DFT results

Experiment gives In0.8Ga0.2N (alloy, P63mc) a band gap of 0.98 eV (film, 10 K, photoluminescence). Within r2SCAN+D3(BJ), ordered In0.8Ga0.2N in Imm2, no. 44 (remark: doubtful: the gap is so narrow that the bands may be crossed or inverted) is found to have a calculated lowest direct band-gap energy E_dir of 0.136 eV.
K2HgSiSSe3 in Cm was studied in DD-RSH-CAM, where its calculated lowest direct band-gap energy E_dir equals 2.630 eV.